DFT-r2SCAN gives a-Fe61W5B34 (remark: a learned potential made the glass) a density of 8.00 g/cm3.
DFT-r2SCAN predicts that orthorhombic N14 P8 Sr1 (space group Cmcm) has an enthalpy of formation of -0.68 eV per atom.
PBEsol+DMFT gives orthorhombic Te1 Ti2 (space group Cmcm) a max. long-lived d moment (PM state) of 0.198 μ_B, a maximum instantaneous local moment of a d shell of 1.681 μ_B and a quasiparticle mass enhancement factor m*/m_b of 1.230.
DFT-r2SCAN gives orthorhombic Ga1 N1 O1 Zn1 (space group Pmc21) a n(Zn 3d) per atom summed over filled states of 10, a centroid of the occupied Zn 3d PDOS (E_VBM = 0) of -5.03 eV, a n(Ga 4s) per atom summed over filled states of 0.7, a centroid of the occupied Ga 4s PDOS (E_VBM = 0) of -7.03 eV, a n(Ga 4p) per atom summed over filled states of 0.9 and a centroid of the occupied Ga 4p PDOS (E_VBM = 0) of -3.87 eV.
DFT-r2SCAN gives cubic Al16 Ru7 Zr6 (space group Fm-3m) a computed energy band gap of 0.00 eV.
DFT-r2SCAN gives orthorhombic Al1 B1 Cr1 (space group Cmcm) a mean atoms-in-molecules (AIM) charge on Cr of 0.16 e, a mean atoms-in-molecules (AIM) charge on Al of 0.99 e and a mean atoms-in-molecules (AIM) charge on B of -1.16 e.
r²SCAN+rVV10 gives orthorhombic Ba1 Bi3 Na3 Sr2 (space group Amm2) a computed min. direct gap of 0.92 eV and a computed band gap with SOC of 0.48 eV.
r²SCAN+rVV10 gives monoclinic indium monotelluride (InTe) (space group C2/m) an enthalpy of formation of -0.43 eV per atom. Experimentally, InTe (I4/mcm) has a formation enthalpy of -17.2 kcal/mol (298 K).
DFT-r2SCAN gives monoclinic K3 O6 Os1 Rb2 (space group C2/m) a computed energy band gap of 0.23 eV.
DFT-r2SCAN gives orthorhombic Ga1 O6 Sm3 (space group Cmc21) an index of refraction for a-polarized light of 1.984, a n_b of 1.978 and a refractive index for light polarized along the c axis of 2.012.
DFT-r2SCAN gives HfIrAl (space group Pnma) a volume of 17.0 Å3/atom.
HSEsol gives tetragonal Hg2 Pt1 (space group P4/mmm) an enthalpy of formation of -0.21 eV per atom. When Hg2 Pt1 (P4/mmm) is measured, the formation enthalpy is -5.5 kcal/mol.
r²SCAN+rVV10 gives tetragonal Ag1 Cl7 Cs2 (space group I4/mmm) a K/G of 2.32, a v_l of 2.92 km/s, a transverse speed of sound of 1.53 km/s, an average sound velocity of 1.71 km/s, a T_D of 164 K and a minimum lattice thermal conductivity of 0.35 W/mK.
DFT-r2SCAN predicts that tetragonal Ir2 Rh1 V3 (space group P4/mmm) has a rhodium electric field gradient (V_zz) of 4.38 ×10²¹ V/m² and an EFG asymmetry (Rh) of 0.00.
r²SCAN+rVV10 predicts that monoclinic As1 P1 (space group C2/m) has a computed monolayer energy gap of 1.77 eV and a computed minimum direct band gap of the monolayer of 1.95 eV.
DFT-r2SCAN predicts that monoclinic C3 V2 Zr2 (space group C2/m) has a reflectance at 450 nm of 45 %, a reflectance at 550 nm of 50 %, a reflectance at 633 nm of 49 % and a reflectance at 650 nm of 49 %.
r²SCAN+rVV10 predicts that P63/mmc Ti(10-10) on Pnma GeSe(100) (remark: this method failed a lab check: work of separation) has a work of separation per unit area of 2.83 J/m^2.
r²SCAN shifted to the HSE06 gap gives tetragonal Cu2 Gd1 O2 Sc1 Se2 (space group P4mm) a static refractive index n(0) of 2.71, a high-frequency dielectric constant ε_∞ of 7.36, a real refractive index (589 nm) of 2.97, a zero-frequency electronic birefringence Δn(0) of 0.063, a birefringence at a wavelength of 589 nm of 0.130 and a direct-transition absorption onset at α = 1 × 10⁴ cm⁻¹ of 2.43 eV.
r²SCAN with HSE06 band edges predicts that F on O's site in Ca2Hf7O16 (space group R-3) (site 18f at 0.01 0.29 0.96, in the growth that favours it most) (remark: further charges may be stable) has a defect formation energy E^f for a mid-gap Fermi level of -0.92 eV.
DFT-r2SCAN gives Y4MgZnAl2 (space group R-3m) a magnitude of the Zn quadrupole coupling constant of 2.49 MHz, a highest-frequency Zn NQR line of 0.746 MHz, an aluminum electric field gradient (V_zz) of 0.10 ×10²¹ V/m², an EFG asymmetry (Al) of 0.00, a magnitude of the Al quadrupole coupling constant of 0.338 MHz and a highest-frequency Al NQR line of 0.101 MHz.
r²SCAN+rVV10 gives cubic Cs2 Pa1 S6 U1 (space group Fm-3m) a first-neighbor distance r(U–S) of 2.61 Å, a first-neighbor distance r(Pa–S) of 2.63 Å and a first-neighbor distance r(Cs–S) of 3.71 Å.
r²SCAN+rVV10 gives tetragonal As1 Bi4 Y5 (space group I4/mmm) a volume-normalised absorption cross-section of a small spherical particle in water over 400–700 nm of 12 μm²/μm³ and a volume-normalised absorption cross-section of a small spherical particle in water over 700–1350 nm of 4.2 μm²/μm³.
DFT-r2SCAN gives YPdTl (space group P-62m) a C11 of 137 GPa, a C12 of 79.9 GPa, a C13 of 75.8 GPa, a C33 of 105 GPa and a C44 of 35.8 GPa.
HSE06 with spin–orbit coupling gives conduction electrons in tetragonal B2 O4 Pd1 (space group I-42d) a Seebeck coefficient at 300 K and a carrier concentration of 1e+18 cm⁻³ of -550 μV/K, a Seebeck coefficient at 300 K and a carrier concentration of 1e+19 cm⁻³ of -353 μV/K, a Seebeck coefficient at 300 K and a carrier concentration of 1e+20 cm⁻³ of -169 μV/K and a Seebeck coefficient at 300 K and a carrier concentration of 1e+21 cm⁻³ of -53 μV/K.
HSE06 with spin–orbit coupling predicts that conduction electrons in triclinic F7 P1 Sr1 (space group P-1) has a maximum S²σ/τ at 300 K of 3.2 ×10¹⁰ W/(m K² s), a maximum S²σ/τ at 600 K of 9.0 ×10¹⁰ W/(m K² s) and a maximum S²σ/τ at 900 K of 16 ×10¹⁰ W/(m K² s).
r²SCAN+rVV10 gives orthorhombic Ca1 Cd1 Na2 Sb2 (space group Pmc21) an enthalpy of formation of -0.74 eV per atom.
DFT-r2SCAN predicts that tetragonal Mg2 Pd5 Si2 Zn1 (space group P4/mbm) has a magnesium electric field gradient (V_zz) of -0.92 ×10²¹ V/m², an EFG asymmetry (Mg) of 0.61, a magnitude of the Mg quadrupole coupling constant of 4.45 MHz, a highest-frequency Mg NQR line of 1.26 MHz, a zinc electric field gradient (V_zz) of -1.84 ×10²¹ V/m² and an EFG asymmetry (Zn) of 0.00.
r²SCAN+U gives orthorhombic Cu2 F8 Na1 Sn1 (space group Cmmm) a Fermi-level DOS projected onto Cu 3d orbitals (per eV per Cu atom) of 1.61, a Fermi-level DOS projected onto Sn 5s orbitals (per eV per Sn atom) of 0.014, a Fermi-level DOS projected onto Sn 5p orbitals (per eV per Sn atom) of 0.009 and a Fermi-level DOS projected onto F 2p orbitals (per eV per F atom) of 0.062.
r²SCAN+rVV10 shifted to the HSE06 gap predicts that Ba4Co2S4I5 (space group I4/m) has an index of refraction at 589 nm for light polarized perpendicular to the c-axis of 2.32 and a refractive index for 589 nm light polarised parallel to the c-axis of 2.48.
DFT-r2SCAN predicts that tetragonal Ca2 Cr1 P3 Pt7 (space group I-4m2) has a logarithmic derivative of the magnetic moment with respect to volume of 0.29 and an incompressibility K of 165 GPa.
PET-OMat-S (machine-learned potential) predicts that orthorhombic Al1 Mn1 Sn1 (space group Pnma) has a frequency of the lowest Γ-point optical mode (negative values denote imaginary frequencies) of 85.76 cm-1.
DFT-r2SCAN gives orthorhombic Eu1 S3 Zr1 (space group Pnma) a volume of 22.2 Å3/atom. Experiment gives it a volume of 22.28 Å³/atom (296 K, diffraction).